La<sub>2</sub>BaO<sub>4</sub> (Cmcm) by DFT (r2SCAN) -> high-frequency dielectric constant 4.11, ε<sub>ionic</sub> 23.7, n 2.03, birefringence Δn 0.080, reflectance R (hν < E<sub>g</sub>) 0.115, electronic polarisability 15.6 Å³ per formula unit
Sr<sub>2</sub>P<sub>6</sub>O<sub>17</sub> (P2<sub>1</sub>) by hybrid DFT (HSE06) -> high-frequency dielectric constant 2.46, n 1.57, birefringence Δn 0.007, reflectance R (hν < E<sub>g</sub>) 0.049, electronic polarisability 26.0 Å³ per formula unit
GaAgSr<sub>2</sub>F<sub>8</sub> (C2/m) by DFT (r2SCAN) -> high-frequency dielectric constant 2.27, ε<sub>ionic</sub> 5.63, n 1.51, birefringence Δn 0.037, reflectance R (hν < E<sub>g</sub>) 0.041, electronic polarisability 13.1 Å³ per formula unit
BGGSe (BaGa<sub>2</sub>GeSe<sub>6</sub>) (P1) by hybrid DFT (HSE06) -> high-frequency dielectric constant 6.36, n 2.52, birefringence Δn 0.102, reflectance R (hν < E<sub>g</sub>) 0.187, electronic polarisability 40.6 Å³ per formula unit
MgBi<sub>4</sub>O<sub>8</sub> (P1) by hybrid DFT (HSE06) -> high-frequency dielectric constant 5.42, n 2.33, birefringence Δn 0.210, reflectance R (hν < E<sub>g</sub>) 0.159, electronic polarisability 28.8 Å³ per formula unit
CuN2F2 (C2/m) by r2SCAN+rVV10 and HSE06 -> high-frequency dielectric constant 2.11, ε<sub>ionic</sub> 1.29, n 1.45, birefringence Δn 0.080, reflectance R (hν < E<sub>g</sub>) 0.034, electronic polarisability 4.43 Å³ per formula unit
BeGeSb<sub>2</sub> (I-42d) by r2SCAN and r2SCAN+rVV10 -> high-frequency dielectric constant 14.2, ε<sub>ionic</sub> 0.49, n 3.77, birefringence Δn 0.055, reflectance R (hν < E<sub>g</sub>) 0.337, electronic polarisability 19.5 Å³ per formula unit
SnGe<sub>2</sub>F<sub>6</sub> (C2/c) by r2SCAN and r2SCAN+rVV10 -> high-frequency dielectric constant 3.09, ε<sub>ionic</sub> 13.9, n 1.76, birefringence Δn 0.037, reflectance R (hν < E<sub>g</sub>) 0.075, electronic polarisability 14.0 Å³ per formula unit
Sr<sub>4</sub>Te<sub>3</sub>Se (P2/c) by r2SCAN and r2SCAN+rVV10 -> high-frequency dielectric constant 5.23, ε<sub>ionic</sub> 5.26, n 2.29, birefringence Δn 0.002, reflectance R (hν < E<sub>g</sub>) 0.153, electronic polarisability 39.5 Å³ per formula unit
C5H4MnN2O5 (P21) by hybrid DFT (HSE06) -> high-frequency dielectric constant 2.80, n 1.67, birefringence Δn 0.282, reflectance R (hν < E<sub>g</sub>) 0.063, electronic polarisability 15.4 Å³ per formula unit
InBiSr<sub>2</sub>O<sub>6</sub> (P2<sub>1</sub>/c) by hybrid DFT (HSE06) -> high-frequency dielectric constant 4.40, n 2.10, birefringence Δn 0.010, reflectance R (hν < E<sub>g</sub>) 0.126, electronic polarisability 18.0 Å³ per formula unit
Mn<sub>2</sub>CoBa<sub>3</sub>O<sub>9</sub> (C2/m) by hybrid DFT (HSE06) -> high-frequency dielectric constant 5.43, n 2.33, birefringence Δn 0.402, reflectance R (hν < E<sub>g</sub>) 0.160, electronic polarisability 27.5 Å³ per formula unit
RhGaO<sub>3</sub> (R-3) by DFT (r2SCAN) -> high-frequency dielectric constant 6.70, ε<sub>ionic</sub> 6.67, n 2.59, birefringence Δn 0.034, reflectance R (hν < E<sub>g</sub>) 0.196, electronic polarisability 7.97 Å³ per formula unit
4H-stannic selenide by hybrid DFT (HSE06) -> high-frequency dielectric constant 8.65, n 2.94, birefringence Δn 0.458, reflectance R (hν < E<sub>g</sub>) 0.243, electronic polarisability 13.5 Å³ per formula unit; vs experiment: SnSe2 (CdI2 type, P-3m1): size of the birefringence = 0.38 (single crystal, at 1000 nm); SnSe2 (P-3m1): electronic permittivity = 9.4 (along c, infrared reflectivity), refractive index = 3.26 (at 589 nm, middle principal value)
V<sub>4</sub>CuO<sub>11</sub> (Cm) by hybrid DFT (HSE06) -> high-frequency dielectric constant 5.34, n 2.31, birefringence Δn 0.297, reflectance R (hν < E<sub>g</sub>) 0.157, electronic polarisability 25.9 Å³ per formula unit
Mg<sub>2</sub>Ca<sub>2</sub>GeSi (P4mm) by hybrid DFT (HSE06) -> high-frequency dielectric constant 14.5, n 3.80, birefringence Δn 0.299, reflectance R (hν < E<sub>g</sub>) 0.341, electronic polarisability 27.5 Å³ per formula unit
cristobalite-type boron orthophosphate by DFT (r2SCAN) -> high-frequency dielectric constant 2.53, ε<sub>ionic</sub> 2.24, n 1.59, birefringence Δn 0.006, reflectance R (hν < E<sub>g</sub>) 0.052, electronic polarisability 5.08 Å³ per formula unit; vs experiment: electronic permittivity = 2.7 (tetragonal I-4, single crystal, in the basal plane, 300 K, FTIR reflectivity), refractive index = 1.597 (high-cristobalite type, at 589 nm, mean index), size of the birefringence = 0.0052 (at 1014 nm)
Y6UO12 (R-3) by hybrid DFT (HSE06) -> high-frequency dielectric constant 3.88, n 1.97, birefringence Δn 0.055, reflectance R (hν < E<sub>g</sub>) 0.107, electronic polarisability 31.3 Å³ per formula unit
Cd<sub>3</sub>MgTe<sub>4</sub> (Amm2) by r2SCAN and r2SCAN+rVV10 -> high-frequency dielectric constant 6.71, ε<sub>ionic</sub> 2.78, n 2.59, birefringence Δn 0.004, reflectance R (hν < E<sub>g</sub>) 0.196, electronic polarisability 42.9 Å³ per formula unit
Tb<sub>2</sub>SrO<sub>4</sub> (Pnma) by hybrid DFT (HSE06) -> high-frequency dielectric constant 3.75, n 1.94, birefringence Δn 0.048, reflectance R (hν < E<sub>g</sub>) 0.102, electronic polarisability 11.8 Å³ per formula unit
matlockite-type gadolinium oxide chloride by hybrid DFT (HSE06) -> high-frequency dielectric constant 3.97, n 1.99, birefringence Δn 0.060, reflectance R (hν < E<sub>g</sub>) 0.110, electronic polarisability 6.22 Å³ per formula unit
Cr<sub>2</sub>Te<sub>4</sub>O<sub>11</sub> (P2<sub>1</sub>/c) by hybrid DFT (HSE06) -> high-frequency dielectric constant 4.10, n 2.03, birefringence Δn 0.088, reflectance R (hν < E<sub>g</sub>) 0.115, electronic polarisability 31.3 Å³ per formula unit
Ta<sub>6</sub>CaCs<sub>2</sub>Cl<sub>18</sub> (R-3) by hybrid DFT (HSE06) -> high-frequency dielectric constant 3.88, n 1.97, birefringence Δn 0.004, reflectance R (hν < E<sub>g</sub>) 0.107, electronic polarisability 79.4 Å³ per formula unit
Cs<sub>2</sub>CdSe<sub>2</sub>O<sub>6</sub> (R-3m) by hybrid DFT (HSE06) -> high-frequency dielectric constant 3.05, n 1.75, birefringence Δn 0.128, reflectance R (hν < E<sub>g</sub>) 0.074, electronic polarisability 20.0 Å³ per formula unit
Bi<sub>2</sub>Ge<sub>2</sub>Te<sub>5</sub> (R3m) by r2SCAN and r2SCAN+rVV10 -> high-frequency dielectric constant 30.8, ε<sub>ionic</sub> 27.0, n 5.55, birefringence Δn 1.113, reflectance R (hν < E<sub>g</sub>) 0.482, electronic polarisability 61.9 Å³ per formula unit
Zn<sub>2</sub>CdTe<sub>3</sub> (Cc) by hybrid DFT (HSE06) -> high-frequency dielectric constant 7.28, n 2.70, birefringence Δn 0.012, reflectance R (hν < E<sub>g</sub>) 0.211, electronic polarisability 29.2 Å³ per formula unit
lanthanum(III) selenite (La<sub>2</sub>(SeO<sub>3</sub>)<sub>3</sub>) (Pnma) by hybrid DFT (HSE06) -> high-frequency dielectric constant 3.39, n 1.84, birefringence Δn 0.042, reflectance R (hν < E<sub>g</sub>) 0.088, electronic polarisability 22.8 Å³ per formula unit
ZnCa<sub>2</sub>SrSe<sub>4</sub> (Cmcm) by hybrid DFT (HSE06) -> high-frequency dielectric constant 5.23, n 2.29, birefringence Δn 0.035, reflectance R (hν < E<sub>g</sub>) 0.153, electronic polarisability 28.9 Å³ per formula unit
FeP<sub>2</sub>TeO<sub>8</sub> (P-1) by hybrid DFT (HSE06) -> high-frequency dielectric constant 2.97, n 1.72, birefringence Δn 0.130, reflectance R (hν < E<sub>g</sub>) 0.071, electronic polarisability 16.0 Å³ per formula unit
samarium orthoniobate (SmNbO<sub>4</sub>) (C2/c) by hybrid DFT (HSE06) -> high-frequency dielectric constant 4.20
wolframite-type nickel tungsten oxide by DFT (PBEsol) -> high-frequency dielectric constant 10.2
Tl2Au2P2Se6 (C2/m) by hybrid DFT (HSE06) -> high-frequency dielectric constant 7.82, n 2.80, birefringence Δn 0.095, reflectance R (hν < E<sub>g</sub>) 0.224, electronic polarisability 51.8 Å³ per formula unit